| compound | symmetry | system | method | remark | result | experiment |
|---|---|---|---|---|---|---|
| antifluorite K2S | - | - | PBEsol | - | coefficient of linear expansion at room temperature averaged over the three principal axes 26.72 ×10⁻⁶ K⁻¹; thermodynamic Grüneisen parameter γ_th at room temperature 1.330; C_P(T = 300 K) 74.67 J/(mol K); entropy at 298.15 K 118.23 J/(mol K) | heat capacity = 74.68 J/(mol K) (298.15 K) |
| NRuV | P4/nmm | - | PET-OMAD-S (machine-learned potential) | - | min. optical phonon freq. at Γ (imag. as negative) 83.24 1/cm; coefficient of linear expansion at room temperature averaged over the three principal axes 8.294 ×10⁻⁶ K⁻¹; thermodynamic Grüneisen parameter γ_th at room temperature 2.273; C_P(T = 300 K) 60.75 J/(mol K); entropy at 298.15 K 63.18 J/(mol K) | - |
| hexagonal B2Nb | - | - | PET-OMAD-S (machine-learned potential) | - | min. optical phonon freq. at Γ (imag. as negative) 402.5 1/cm; coefficient of linear expansion at room temperature averaged over the three principal axes 8.291 ×10⁻⁶ K⁻¹; in-plane (⊥ c) coefficient of linear thermal expansion at room temperature -4.109 ×10⁻⁶ K⁻¹; linear expansion coefficient α_∥c at room temperature 33.09 ×10⁻⁶ K⁻¹; thermodynamic Grüneisen parameter γ_th at room temperature 2.056; C_P(T = 300 K) 50.70 J/(mol K) | linear thermal expansion coefficient = 8.2 10⁻⁶/K (mean coefficient, dilatometry), linear thermal expansion coefficient = 5.51 10⁻⁶/K (polycrystal, in the basal plane, 298 to 1023 K, high-temperature X-ray diffraction), linear thermal expansion coefficient = 8.5 10⁻⁶/K (powder, along c, 300 K, high-temperature X-ray diffraction), heat capacity = 11.445 cal/(mol K) (298 K) |
| L10 AgPd | P4/mmm | - | PET-OMAD-S (machine-learned potential) | - | coefficient of linear expansion at room temperature averaged over the three principal axes 12.77 ×10⁻⁶ K⁻¹; thermodynamic Grüneisen parameter γ_th at room temperature 2.197; C_P(T = 300 K) 49.26 J/(mol K); entropy at 298.15 K 74.98 J/(mol K) | - |
| RuO2 | P42/mnm | - | PBEsol with the coupling to phonons | - | Sommerfeld constant γ 8.57 mJ/(mol K²) | Sommerfeld coefficient = 5.13 mJ/(mol K²) (from 1.1 to 10 K, from the heat capacity, on a single crystal) |
| rock-salt ClTl | Fm-3m | - | PBEsol | doubtful | coefficient of linear expansion at room temperature averaged over the three principal axes 35.93 ×10⁻⁶ K⁻¹; thermodynamic Grüneisen parameter γ_th at room temperature 1.969; C_P(T = 300 K) 52.40 J/(mol K) | ClTl (CsCl type (B2), Pm-3m): heat capacity = 50.92 J/(mol K) (298 K); ClTl (CsCl type, Pm-3m): Grüneisen parameter = 2.455 (300 K); ClTl (Pm-3m): linear thermal expansion coefficient = 54.57 10⁻⁶/K (99.999% purity) |
| half-Heusler LuPdSb | F-43m | - | PET-OMAD-S (machine-learned potential) | - | min. optical phonon freq. at Γ (imag. as negative) 138.0 1/cm; coefficient of linear expansion at room temperature averaged over the three principal axes 13.22 ×10⁻⁶ K⁻¹; thermodynamic Grüneisen parameter γ_th at room temperature 2.088; C_P(T = 300 K) 74.43 J/(mol K); entropy at 298.15 K 121.68 J/(mol K) | - |
| B6Ni12Sr | R-3m | - | a learned potential, quasi-harmonic to first order, at constant pressure, on a structure that the potential relaxed and DFT didn't | - | heat capacity at constant pressure at 300 K by a learned potential 395 J/(mol K) | - |
| α-GeTe | - | under an applied pressure of 1.5 GPa | PBEsol | - | entropy at 298.15 K 87.18 J/(mol K) | GeTe (trigonal, R3m) at ambient pressure: standard entropy = 91 J/(mol K) |
| AgCl2Li | P6_3mc | - | PET-MAD, harmonic (on a structure that the potential relaxed and DFT didn't) | - | MLIP ratio of the top to the bottom of the first phonon gap (1 if gapless) 1; ZPE (MLIP) 25.8 meV/atom; S_vib (298 K, MLIP) 159.2 J/(mol K); constant-volume heat capacity C_V at 298 K (MLIP, harmonic approximation) 95.2 J/(mol K) | - |
| TlInBr2 | Fm-3m | temperature: 300 | self-consistent phonons (a learned potential corrected by r2SCAN+rVV10, on DFT's structure as the potential relaxed it when warm) | - | vibrational entropy at room temperature from SCPH with an r2SCAN-corrected machine-learning potential 238.0 J/(mol K) | - |
| Au2BaSi2 | I4/mmm | element: Au | PBEsol, harmonic | - | PBEsol first phonon gap edge ratio (upper/lower, 1 if gapless) 1.74; harmonic ZPVE at the GGA-PBEsol level 27.2 meV/atom; vibrational entropy at 298 K (PBEsol) 196.0 J/(mol K); phonon band centre of the Au sublattice (DFT-PBEsol) 81 1/cm; PBEsol ⟨F⟩ of Au 101 N/m; 1D u_rms (Au, 0 K, PBEsol) 0.0356 Å | - |
| CaCl2 | I4/m | - | r2SCAN, harmonic | - | upper-to-lower edge frequency ratio of the lowest phonon band gap (r2SCAN, 1 if no gap) 1; zero-point vibrational energy (ZPVE) from the r2SCAN meta-GGA 29.7 meV/atom; harmonic vibrational entropy at 298 K from r2SCAN 107.4 J/(mol K); lattice specific heat at 298 K in the harmonic approximation (r2SCAN) 70.5 J/(mol K) | CaCl2 (Pnnm): standard entropy = 105 J/(mol K) (298 K), heat capacity = 72.59 J/(mol K) |
| Ca6Cu5Si7 | P-62m | - | PET-MAD, by thermodynamic integration | - | T_m (universal MLIP) 1283 K; ΔH_fus (uMLIP) 367 kJ/mol; volume change on fusion calculated with a universal interatomic potential 3.3 % | - |
| GeHfO4 | I4_1/a | - | PBEsol, quasi-harmonic to first order, at constant pressure, with the electrons' part, if any | - | isobaric heat capacity C_p at room temperature (PBEsol) 109.8 J/(mol K) | - |
| NbSe4Tl3 | I-43m | element: Tl | r2SCAN, harmonic | - | upper-to-lower edge frequency ratio of the lowest phonon band gap (r2SCAN, 1 if no gap) 2.26; zero-point vibrational energy (ZPVE) from the r2SCAN meta-GGA 18.5 meV/atom; harmonic vibrational entropy at 298 K from r2SCAN 429.6 J/(mol K); average vibrational frequency of Tl (r2SCAN) 35 1/cm; r²SCAN average force constant of thallium 20 N/m | - |
| WMo7N12 | Cm | - | PBEsol, harmonic | - | PBEsol first phonon gap edge ratio (upper/lower, 1 if gapless) 1.29; harmonic ZPVE at the GGA-PBEsol level 89.7 meV/atom; vibrational entropy at 298 K (PBEsol) 250 J/(mol K) | - |
| KO4SrTa | I4mm | - | a learned potential, harmonic, at constant volume, on a structure that the potential relaxed and DFT didn't | - | constant-volume heat capacity C_V at 298 K (MLIP, harmonic approximation) 142.8 J/(mol K) | - |
| zinc-blende AlAs | F-43m | - | LDA | - | coefficient of linear expansion at room temperature averaged over the three principal axes 3.745 ×10⁻⁶ K⁻¹; thermodynamic Grüneisen parameter γ_th at room temperature 0.522; C_P(T = 300 K) 44.06 J/(mol K); entropy at 298.15 K 54.80 J/(mol K) | linear thermal expansion coefficient = 5.2 10⁻⁶/K (300 K), Grüneisen parameter = 0.66 (high-temperature value, thermal expansion), heat capacity = 45.8 J/(mol K) (300 K), standard entropy = 60.2 J/(mol K) (cubic, 298 K) |
| CuRaScSe3 | Cmcm | - | PET-MAD, harmonic, on a structure that the potential relaxed and DFT didn't | - | MLIP ratio of the top to the bottom of the first phonon gap (1 if gapless) 1; ZPE (MLIP) 22.3 meV/atom; S_vib (298 K, MLIP) 252.6 J/(mol K) | - |
| O3-NaO2Sc | - | - | PET-OMAD-S (machine-learned potential) | - | min. optical phonon freq. at Γ (imag. as negative) 162.9 1/cm; coefficient of linear expansion at room temperature averaged over the three principal axes 13.85 ×10⁻⁶ K⁻¹; in-plane (⊥ c) coefficient of linear thermal expansion at room temperature 11.58 ×10⁻⁶ K⁻¹; linear expansion coefficient α_∥c at room temperature 18.38 ×10⁻⁶ K⁻¹; thermodynamic Grüneisen parameter γ_th at room temperature 1.449; C_P(T = 300 K) 82.36 J/(mol K) | - |
| FePd3 | P6_3/mmc | double counting: fixed, kelvin: 600 | PBEsol+DMFT at 600 K with a fixed double counting, paramagnetic | - | gap in the paramagnetic DMFT spectral function 0.0 eV; effective mass enhancement from dynamical mean-field theory 6.2; Sommerfeld coefficient γ per formula unit from DMFT 110.4 mJ/(mol K²); largest long-lived local moment along one axis in paramagnetic DMFT 3.0 μ_B; highest DMFT-calculated instantaneous local moment along the quantization axis 3.16 μ_B | FePd3 (Pm-3m): band gap = 0 eV (a metal, no gap), Sommerfeld coefficient = 32.68 mJ/(mol K²) (atomically ordered alloy) |
| Na2MoO4 | Fddd | element: Na | PBEsol, harmonic, at constant volume | - | constant-volume heat capacity at 298 K (PBEsol, harmonic approximation) 138.6 J/(mol K) | Na2MoO4 (Fd-3m): heat capacity = 141.7 J/(mol K) (298.15 K, evaluated compilation) |
| Ba4Cu3Si20 | Pm-3n | temperature: 300 | PET-OMat, anharmonic (SCPH), at 300 K, on a structure that the potential relaxed and DFT didn't | - | volume at room temperature from SCPH with a machine-learned potential 20.82 Å^3/atom; SCPH vibrational entropy S_vib at room temperature (MLIP) 753 J/(mol K) | - |
| B2 AlNi | Pm-3m | - | PBEsol | - | coefficient of linear expansion at room temperature averaged over the three principal axes 11.75 ×10⁻⁶ K⁻¹; thermodynamic Grüneisen parameter γ_th at room temperature 1.920; C_P(T = 300 K) 45.90 J/(mol K); entropy at 298.15 K 51.36 J/(mol K) | linear thermal expansion coefficient = 15.1 10⁻⁶/K (B2 (CsCl type)), heat capacity = 45.9 J/(mol K) (300 K), standard entropy = 12.93 cal/(mol K) (CsCl type, 298 K) |
| rock-salt YAs | Fm-3m | - | PBEsol | - | C_P(T = 300 K) 48.32 J/(mol K); entropy at 298.15 K 67.30 J/(mol K) | - |
| rock-salt CTi | - | - | PBEsol | - | coefficient of linear expansion at room temperature averaged over the three principal axes 5.491 ×10⁻⁶ K⁻¹; thermodynamic Grüneisen parameter γ_th at room temperature 1.542; C_P(T = 300 K) 34.22 J/(mol K); entropy at 298.15 K 24.18 J/(mol K) | linear thermal expansion coefficient = 7.6 10⁻⁶/K (CVD fiber), heat capacity = 7.987 cal/(mol K) (B1), standard entropy = 5.79 cal/(mol K) (S(298.15 K) - S(0 K)) |
| F4KLa | P4/mmm | - | r2SCAN, quasi-harmonic to first order, at constant pressure, with the electrons' part, if any | - | C_p(300 K) from r2SCAN 139.8 J/(mol K) | - |
| Al2Er3Ni2Si2 | Amm2 | - | a learned potential, harmonic, on a structure that the potential relaxed and DFT didn't | - | MLIP ratio of the top to the bottom of the first phonon gap (1 if gapless) 1.09; ZPE (MLIP) 36.2 meV/atom; S_vib (298 K, MLIP) 274.5 J/(mol K) | - |
| IrSi5Sr2 | Amm2 | - | PET-MAD, harmonic (on a structure that the potential relaxed and DFT didn't) | - | MLIP ratio of the top to the bottom of the first phonon gap (1 if gapless) 1.07; ZPE (MLIP) 37.6 meV/atom; S_vib (298 K, MLIP) 237.6 J/(mol K); constant-volume heat capacity C_V at 298 K (MLIP, harmonic approximation) 181.6 J/(mol K) | - |
| CdMgO2 | P4/mmm | - | PBEsol | - | coefficient of linear expansion at room temperature averaged over the three principal axes 17.00 ×10⁻⁶ K⁻¹; C_P(T = 300 K) 88.88 J/(mol K); entropy at 298.15 K 98.68 J/(mol K) | - |
| galena (PbS) | Fm-3m | under an applied pressure of 2 GPa | PBEsol | - | coefficient of linear expansion at room temperature averaged over the three principal axes 14.46 ×10⁻⁶ K⁻¹; thermodynamic Grüneisen parameter γ_th at room temperature 1.856; C_P(T = 300 K) 49.26 J/(mol K); entropy at 298.15 K 85.56 J/(mol K) | PbS (Fm-3m) at ambient pressure: linear thermal expansion coefficient = 20.3 10⁻⁶/K (300 K); PbS (NaCl type, Fm-3m) at ambient pressure: Grüneisen parameter = 2; PbS (cubic, Fm-3m) at ambient pressure: standard entropy = 91.3 J/(mol K) (298 K); PbS (galena, Fm-3m) at ambient pressure: heat capacity = 50.2 J/(mol K) (282 K) |